DFT results

[vdW-DF2] B33 PtHf (Cmcm): average volume per atom = 20.4 Å³/atom; vs measured: PtHf (Pm-3m): volume = 16.85 Å³/atom (diffraction)
[HSE06 + spin-orbit coupling] GaP0.5625As0.4375/Ge0.96875Si0.03125 heterojunction on a (110) GaAs0.3125P0.6875 substrate (remark: this method failed a lab check: barrier for electrons): Ec(Si0.03125Ge0.96875) - Ec(GaAs0.4375P0.5625) = -0.479 eV
[SOGGA] Cu2Pt3Fe (P4/mmm): average volume per atom = 13.2 Å³/atom
[HSE06] antifluorite diberyllium carbide, carbon-site phosphorus: (0/+) level relative to the valence band maximum = 1.89 eV, (0/+) level's depth below the conduction band minimum = 0.02 eV
[r²SCAN+rVV10] AmFr2Br4 (I4/mmm): E_hull = 36 meV/atom, ρ = 5.38 g/cm^3, E_form (SOC) = -1.975 eV atom⁻¹
[r2SCAN] TlAu2Sb (Pmc2_1): ρ = 11.07 g/cm^3, cohesive energy of the solid = 2.94 eV atom⁻¹, density of states at the Fermi level = 0.17 per eV per atom
[PBEsol] Ga4CoSr (Pmma): rigidity modulus = 41 GPa, elastic modulus (E) = 102 GPa
[HSE06] amorphous Nb2O5, interstitial nickel, mean over sites (remark: this method failed its lab check; a learned potential made the glass): (2+/3+) level relative to the valence band maximum = 1.10 eV, (2+/3+) level's depth below the conduction band minimum = 3.21 eV, (+/2+) level relative to the valence band maximum = 3.47 eV, (+/2+) level's depth below the conduction band minimum = 0.84 eV
[r2SCAN] InZnCuY (F-43m): color coordinate L* = 83, a* = 0.00, CIELAB b* = 5, C* value in CIELAB color space = 5
[r2SCAN] Mn2CaAs2 (P-3m1): rms vibrational amplitude of calcium along a single axis at T = 298 K = 0.096 angstrom, rms vibrational amplitude of manganese along a single axis at T = 298 K = 0.093 angstrom, rms vibrational amplitude of arsenic along a single axis at T = 298 K = 0.086 angstrom
[r2SCAN] Zn3LaN3 (P6_3/mmc): minimum Zn–N interatomic distance = 2.00 angstrom, minimum La–N interatomic distance = 2.54 angstrom
[LDA] Sc2SSe2 (Immm), at 1 GPa: average volume per atom = 21.0 Å³/atom
[r2SCAN] PtPd2Rh (P4/mmm): Rh 4d projected DOS at the Fermi level (states/eV per Rh atom) = 1.27, Pd 4d projected DOS at the Fermi level (states/eV per Pd atom) = 0.87, Pt 5d projected DOS at the Fermi level (states/eV per Pt atom) = 1.10
[r2SCAN] Mg30CdZnO32 (P4/mmm), (001) surface, ending in Mg8O7 over O, from the bulk band edges: CBM depth below vacuum = 0.38 eV
[r2SCAN] BaIn2Si3O10 (P21/m): b-axis hole effective mass = 2.8 mₑ, m* of holes at 7° from the normal to (001) = 11 mₑ, hole effective mass at 7° from the a axis = 18 mₑ
[r2SCAN] RuNiTa2 (Fm-3m) (remark: the crystal is unstable): energy liberated by reaction with solid Al = 4.72 eV per Al atom
[r²SCAN+rVV10 with the gap of HSE06, with independent particles] Fe2TiSi (Fm-3m): k_film(193 nm) = 3.15, refractive index n of the film at 193 nm = 1.79
[r²SCAN+rVV10] FeNiZn2 (P4/mmm): average volume per atom = 12.0 Å³/atom
[PBEsol+DMFT at 600 K with a fixed double counting, paramagnetic] Ga2ZnCo3 (P6/mmm): paramagnetic DMFT band gap = 0.0 eV, DFT+DMFT mass enhancement factor = 1.94, Sommerfeld coefficient γ per formula unit from DMFT = 57.5 mJ/(mol K²), highest DMFT-calculated instantaneous local moment along the quantization axis = 1.48 μB, largest long-lived local moment of the paramagnet along a single axis from dynamical mean-field theory = 0.60 μB
[GW (G0W0 from HSE06)] rock salt germanium(II) selenide: computed minimum direct band gap = 0.16 eV, Z(VBM) = 0.76, Z(CBM) = 0.77; vs measured: GeSe (Pnma): smallest direct gap = 1.15 eV (single crystal, room-temperature absorption)
[r²SCAN+rVV10] SiOCl2 (P-1): energy separation ΔE to the next valence band = 0.01 eV
[mTASK] Al2GaB2P5 (R3m) (remark: doubtful): effective mass of electrons = 0.38 mₑ
[r²SCAN with HSE06 band edges] interface between TaN and H-terminated diamond(110) (remark: this method failed its lab check): Schottky barrier Φn = 4.95 eV, Schottky barrier Φp = 0.35 eV
[r2SCAN] CuTiHf (P4/nmm): elongation ratio of the Wulff shape = 1, equilibrium morphology flatness = 1.087, Wulff area fraction of the main facet family = 41 %, Wulff-shape surface energy Σγ_hkl A_hkl/ΣA_hkl = 2.07 J/m^2, 5 nm particle formation energy = 0.148 eV atom⁻¹, sphericity Ψ of the equilibrium particle shape = 0.96
[r²SCAN with HSE06 band edges] SbO5As (P2_12_12_1), arsenic-site silicon (remark: further charges may be stable): ZPL (e⁻ capture at q = 0) = 2.44 eV, Franck-Condon shift dFC for capture of an electron by a center of charge 0 = 1.33 eV, ⟨ħω⟩ (e⁻ capture, initial q = 0) = 68 meV, lower-bound estimate of the Huang–Rhys parameter S for electron trapping in charge state 0 = 19.4, classical barrier for electron capture by multiphonon emission at a center of charge 0 = 0.23 eV, emission peak energy for radiative electron capture in charge state 0 = 1.11 eV
[r²SCAN+U] NiTa2O6 (Pnnm) (remark: the magnetic order is undecided): max. atomic moment = 1.71 μB, saturation magnetization = 0.00 T, energetic preference for ferromagnetism over the lowest-lying alternative ordering = -0.2 meV per magnetic atom; vs measured: NiTa2O6 (tri-rutile, P42/mnm): ordered moment = 1.93 μB (for Ni, 2 K, neutron powder diffraction)
[r²SCAN with HSE06 band edges] LuBiB2O6 (R-3), interstitial hydrogen: (−/+) level relative to the valence band maximum = 3.04 eV, (−/+) level's depth below the conduction band minimum = 2.21 eV
[r2SCAN] MoWB (Fmmm): optical absorption per unit volume of a small spherical particle in water between 400 and 700 nm = 11 μm²/μm³, optical absorption per unit volume of a small spherical particle in water between 700 and 1350 nm = 5.4 μm²/μm³
[r²SCAN+rVV10] Pd2Se3 (Pmmn): barrier height for layer gliding = 3.13 meV Å⁻², interlayer sliding barrier (at the harder gap if there are two) = 3.13 meV Å⁻²
[r2SCAN] AlNi2 (Cmc2_1), at 2.5 GPa: length of lattice vector a = 2.567 angstrom, b lattice parameter = 8.082 angstrom, c = 6.635 angstrom, ρ = 6.966 g/cm^3, mean NN distance = 2.428 angstrom, distance from aluminum to the closest atom in its first coordination shell = 2.386 angstrom
[r2SCAN] wurtzite-stannite MgCu2SiSe4, at 300 K: cubic-to-harmonic force ratio in percent at classical thermal displacements = 22, percentage of the inverse lifetime of heat-carrying phonons due to four-phonon collisions = 14, wave-like tunneling share of κL in percent = 4
[LDA] InSiTe3, neutral In vacancy in a sheet, 30-atom cell (remark: doubtful): WF = 5.63 eV